Simulation summary

We ran r2SCAN+U on calcium cobalt rhodium oxide (Ca3CoRhO6) (space group P-1) and found that its isochoric heat capacity (50 K) is 30 J/(mol K), its isochoric heat capacity (100 K) is 98 J/(mol K), its isochoric heat capacity (200 K) is 184 J/(mol K), its isochoric heat capacity (298 K) is 223 J/(mol K), its isochoric heat capacity (600 K) is 260 J/(mol K) and its isochoric heat capacity (1000 K) is 268 J/(mol K).
We ran r2SCAN on GeNb3S6 (space group P63/mcm) and found that its isochoric heat capacity (50 K) is 42 J/(mol K), its isochoric heat capacity (100 K) is 108 J/(mol K), its isochoric heat capacity (200 K) is 190 J/(mol K), its isochoric heat capacity (298 K) is 219 J/(mol K), its isochoric heat capacity (600 K) is 241 J/(mol K) and its isochoric heat capacity (1000 K) is 246 J/(mol K).
When lanthanum oxide (La2O) (space group P4/mmm) is calculated with r2SCAN, the isochoric heat capacity (50 K) is 32.1 J/(mol K), the isochoric heat capacity (100 K) is 51.9 J/(mol K), the isochoric heat capacity (200 K) is 66.6 J/(mol K), the isochoric heat capacity (298 K) is 70.8 J/(mol K), the isochoric heat capacity (600 K) is 73.8 J/(mol K) and the isochoric heat capacity (1000 K) is 74.4 J/(mol K).
We ran r2SCAN on thallium platinum sulfide (TlPt2S3) (space group P-3m1) and found that its isochoric heat capacity (50 K) is 49.8 J/(mol K), its isochoric heat capacity (100 K) is 82.8 J/(mol K), its isochoric heat capacity (200 K) is 121.8 J/(mol K), its isochoric heat capacity (298 K) is 135.6 J/(mol K), its isochoric heat capacity (600 K) is 145.8 J/(mol K) and its isochoric heat capacity (1000 K) is 148.2 J/(mol K).
We ran r2SCAN+U on silver chromium oxide (AgCrO2) (space group P2/c) and found that its isochoric heat capacity (50 K) is 14.0 J/(mol K), its isochoric heat capacity (100 K) is 31.6 J/(mol K), its isochoric heat capacity (200 K) is 59.6 J/(mol K), its isochoric heat capacity (298 K) is 76.4 J/(mol K), its isochoric heat capacity (600 K) is 92.8 J/(mol K) and its isochoric heat capacity (1000 K) is 97.2 J/(mol K).
When Sr2FeRuO6 (space group C2/m) is calculated with r2SCAN+U, the isochoric heat capacity (50 K) is 35 J/(mol K), the isochoric heat capacity (100 K) is 94 J/(mol K), the isochoric heat capacity (200 K) is 168 J/(mol K), the isochoric heat capacity (298 K) is 202 J/(mol K), the isochoric heat capacity (600 K) is 235 J/(mol K) and the isochoric heat capacity (1000 K) is 244 J/(mol K).
We ran r2SCAN+U on Y3MoO6 (space group R-3) and found that its isochoric heat capacity (50 K) is 23 J/(mol K), its isochoric heat capacity (100 K) is 77 J/(mol K), its isochoric heat capacity (200 K) is 159 J/(mol K), its isochoric heat capacity (298 K) is 199 J/(mol K), its isochoric heat capacity (600 K) is 235 J/(mol K) and its isochoric heat capacity (1000 K) is 244 J/(mol K).
When Cr3Si-type PtV3 is calculated with r2SCAN, the isochoric heat capacity (50 K) is 18.8 J/(mol K), the isochoric heat capacity (100 K) is 54.4 J/(mol K), the isochoric heat capacity (200 K) is 84.0 J/(mol K), the isochoric heat capacity (298 K) is 92.0 J/(mol K), the isochoric heat capacity (600 K) is 97.6 J/(mol K) and the isochoric heat capacity (1000 K) is 99.2 J/(mol K).
We ran r2SCAN+rVV10 on C7H6FNO4 (space group C2/c) and found that its isochoric heat capacity (50 K) is 44 J/(mol K), its isochoric heat capacity (100 K) is 86 J/(mol K), its isochoric heat capacity (200 K) is 142 J/(mol K), its isochoric heat capacity (298 K) is 190 J/(mol K), its isochoric heat capacity (600 K) is 304 J/(mol K) and its isochoric heat capacity (1000 K) is 382 J/(mol K).
When ZnGa2Te3S (space group P1) is calculated with r2SCAN+rVV10, the isochoric heat capacity (50 K) is 65.8 J/(mol K), the isochoric heat capacity (100 K) is 118.3 J/(mol K), the isochoric heat capacity (200 K) is 155.4 J/(mol K), the isochoric heat capacity (298 K) is 165.2 J/(mol K), the isochoric heat capacity (600 K) is 172.2 J/(mol K) and the isochoric heat capacity (1000 K) is 173.6 J/(mol K).
When CaN4P2 (space group Cc) is calculated with r2SCAN, the isochoric heat capacity (50 K) is 9.8 J/(mol K), the isochoric heat capacity (100 K) is 32.9 J/(mol K), the isochoric heat capacity (200 K) is 72.8 J/(mol K), the isochoric heat capacity (298 K) is 102.2 J/(mol K), the isochoric heat capacity (600 K) is 146.3 J/(mol K) and the isochoric heat capacity (1000 K) is 163.1 J/(mol K).
When Ba3Ta2O7 (space group I4/mmm) is calculated with r2SCAN, the isochoric heat capacity (50 K) is 56 J/(mol K), the isochoric heat capacity (100 K) is 127 J/(mol K), the isochoric heat capacity (200 K) is 211 J/(mol K), the isochoric heat capacity (298 K) is 250 J/(mol K), the isochoric heat capacity (600 K) is 284 J/(mol K) and the isochoric heat capacity (1000 K) is 294 J/(mol K).
When FeP4Si4 (space group P1) is calculated with r2SCAN, the isochoric heat capacity (50 K) is 12.6 J/(mol K), the isochoric heat capacity (100 K) is 60.3 J/(mol K), the isochoric heat capacity (200 K) is 141.3 J/(mol K), the isochoric heat capacity (298 K) is 179.1 J/(mol K), the isochoric heat capacity (600 K) is 211.5 J/(mol K) and the isochoric heat capacity (1000 K) is 219.6 J/(mol K).
When gallium selenide (Ga2Se5) (space group I4/m) is calculated with r2SCAN+rVV10, the isochoric heat capacity (50 K) is 62.3 J/(mol K), the isochoric heat capacity (100 K) is 118.3 J/(mol K), the isochoric heat capacity (200 K) is 156.1 J/(mol K), the isochoric heat capacity (298 K) is 165.9 J/(mol K), the isochoric heat capacity (600 K) is 172.2 J/(mol K) and the isochoric heat capacity (1000 K) is 173.6 J/(mol K).
When NbP2S6 (space group P1) is calculated with r2SCAN+rVV10, the isochoric heat capacity (50 K) is 42.3 J/(mol K), the isochoric heat capacity (100 K) is 99.9 J/(mol K), the isochoric heat capacity (200 K) is 162.0 J/(mol K), the isochoric heat capacity (298 K) is 189.9 J/(mol K), the isochoric heat capacity (600 K) is 214.2 J/(mol K) and the isochoric heat capacity (1000 K) is 220.5 J/(mol K).
We ran r2SCAN on CdZn4O5 (space group I-4m2) and found that its isochoric heat capacity (50 K) is 47 J/(mol K), its isochoric heat capacity (100 K) is 96 J/(mol K), its isochoric heat capacity (200 K) is 166 J/(mol K), its isochoric heat capacity (298 K) is 202 J/(mol K), its isochoric heat capacity (600 K) is 236 J/(mol K) and its isochoric heat capacity (1000 K) is 244 J/(mol K).
We ran r2SCAN on Gd3MgAlS7 (space group P63) and found that its isochoric heat capacity (50 K) is 66 J/(mol K), its isochoric heat capacity (100 K) is 155 J/(mol K), its isochoric heat capacity (200 K) is 241 J/(mol K), its isochoric heat capacity (298 K) is 269 J/(mol K), its isochoric heat capacity (600 K) is 292 J/(mol K) and its isochoric heat capacity (1000 K) is 296 J/(mol K).
When tantalum gallium nitride (Ta10Ga6N) (space group P-31m) is calculated with r2SCAN, the isochoric heat capacity (50 K) is 116 J/(mol K), the isochoric heat capacity (100 K) is 258 J/(mol K), the isochoric heat capacity (200 K) is 362 J/(mol K), the isochoric heat capacity (298 K) is 393 J/(mol K), the isochoric heat capacity (600 K) is 415 J/(mol K) and the isochoric heat capacity (1000 K) is 422 J/(mol K).
When chalcopyrite CdSb2Sn is calculated with r2SCAN+rVV10, the isochoric heat capacity (50 K) is 47.6 J/(mol K), the isochoric heat capacity (100 K) is 77.6 J/(mol K), the isochoric heat capacity (200 K) is 93.2 J/(mol K), the isochoric heat capacity (298 K) is 96.8 J/(mol K), the isochoric heat capacity (600 K) is 98.8 J/(mol K) and the isochoric heat capacity (1000 K) is 99.6 J/(mol K).
We ran r2SCAN+rVV10 on calcium tin selenide (Ca2SnSe3) (space group P-3m1) and found that its isochoric heat capacity (50 K) is 59.4 J/(mol K), its isochoric heat capacity (100 K) is 111.0 J/(mol K), its isochoric heat capacity (200 K) is 138.0 J/(mol K), its isochoric heat capacity (298 K) is 144.0 J/(mol K), its isochoric heat capacity (600 K) is 148.2 J/(mol K) and its isochoric heat capacity (1000 K) is 149.4 J/(mol K).
We ran r2SCAN+rVV10 on H4LiN2Rb (space group Pnma) and found that its isochoric heat capacity (50 K) is 25.6 J/(mol K), its isochoric heat capacity (100 K) is 55.2 J/(mol K), its isochoric heat capacity (200 K) is 96.8 J/(mol K), its isochoric heat capacity (298 K) is 118.4 J/(mol K), its isochoric heat capacity (600 K) is 146.4 J/(mol K) and its isochoric heat capacity (1000 K) is 163.2 J/(mol K).
We ran r2SCAN+U on zinc chromium oxide (Zn2Cr3O8) (space group P63mc) and found that its isochoric heat capacity (50 K) is 25 J/(mol K), its isochoric heat capacity (100 K) is 81 J/(mol K), its isochoric heat capacity (200 K) is 181 J/(mol K), its isochoric heat capacity (298 K) is 239 J/(mol K), its isochoric heat capacity (600 K) is 298 J/(mol K) and its isochoric heat capacity (1000 K) is 315 J/(mol K).
We ran r2SCAN+rVV10 on indium gallium antimonide (InGa2Sb3) (space group Cc) and found that its isochoric heat capacity (50 K) is 59.4 J/(mol K), its isochoric heat capacity (100 K) is 106.8 J/(mol K), its isochoric heat capacity (200 K) is 136.2 J/(mol K), its isochoric heat capacity (298 K) is 143.4 J/(mol K), its isochoric heat capacity (600 K) is 148.2 J/(mol K) and its isochoric heat capacity (1000 K) is 148.8 J/(mol K).
We ran r2SCAN on CCs2O3 (space group P21/c) and found that its isochoric heat capacity (50 K) is 57.6 J/(mol K), its isochoric heat capacity (100 K) is 83.4 J/(mol K), its isochoric heat capacity (200 K) is 99.0 J/(mol K), its isochoric heat capacity (298 K) is 109.2 J/(mol K), its isochoric heat capacity (600 K) is 130.8 J/(mol K) and its isochoric heat capacity (1000 K) is 141.0 J/(mol K). In the lab, it shows a heat capacity of 123.9 J/(mol K) (298.15 K, evaluated compilation).